DFT results

[r2SCAN] Ag5AsSe6 (No. 12): average volume per atom = 21.0 A^3/atom
[r2SCAN] AlFeNb (No. 189): average volume per atom = 14.6 A^3/atom
[r2SCAN] Al4Pd2Ir (No. 65): average volume per atom = 15.2 A^3/atom
[r2SCAN] Pd5Zn2In (Pbam): average volume per atom = 15.2 A^3/atom
[r2SCAN] Al3ScLa12 (No. 123): average volume per atom = 31.7 A^3/atom
[r2SCAN+rVV10] SnLiSbSe3 (No. 14): average volume per atom = 25.2 A^3/atom
[r2SCAN+rVV10] NdBrF2 (R-3m): average volume per atom = 19.0 A^3/atom
[PBEsol] AlCoLa (No. 14): average volume per atom = 20.2 A^3/atom
[r2SCAN+rVV10] ordered SnSe0.75S0.25 (No. 6): average volume per atom = 26.6 A^3/atom
[r2SCAN] Ni3AgCuIn3 (Pmm2): average volume per atom = 15.8 A^3/atom
[r2SCAN+rVV10] V2EuO2F8 (No. 2): average volume per atom = 12.6 A^3/atom
[r2SCAN] V3TlO9 (No. 15): average volume per atom = 17.4 A^3/atom
[PET-OMAD-S+D3(BJ) (machine-learned potential)] MgZnS2 (Pmc21), -1.2% uniaxial strain along [010]: average volume per atom = 20.2 A^3/atom
[PET-OMAD-S (machine-learned potential)] Sn3SeTe2 (No. 71): average volume per atom = 29.4 A^3/atom
[r2SCAN+D3(BJ)] InYCl6 (No. 5): average volume per atom = 28.1 A^3/atom
[PBEsol] NiCoSi (No. 194): average volume per atom = 10.5 A^3/atom
[r2SCAN+U+rVV10] CrInTl2Br6 (No. 14): average volume per atom = 31.0 A^3/atom
[r2SCAN+rVV10] Ta3LaO9 (No. 63): average volume per atom = 13.3 A^3/atom [experimental value: Ta3LaO9 (Pnma): volume = 12.11 Å³/atom (diffraction)]
[r2SCAN+U+rVV10] Fe2TlNaI8 (No. 12): average volume per atom = 41.7 A^3/atom
[r2SCAN+rVV10] Ta2MoTe6 (Cm): average volume per atom = 26.7 A^3/atom
[PBEsol] ZnS (P63mc), at 10 GPa: average volume per atom = 17.4 A^3/atom [experimental value: ZnS (4-layer polytype, P63mc) at ambient pressure: volume = 19.81 Å³/atom (diffraction)]
[r2SCAN+rVV10] Sr3SiCl2 (Immm): average volume per atom = 30.6 A^3/atom
[r2SCAN] Ag2KPCl6 (No. 146) (remark: doubtful: it relaxed to a cell whose proportions differ from the given one's by over 8%): average volume per atom = 27.3 A^3/atom
[PET-OMAD-S+D3(BJ) (machine-learned potential)] Hg3SnS4 (No. 215), +1% biaxial strain in the (001) plane: average volume per atom = 26.3 A^3/atom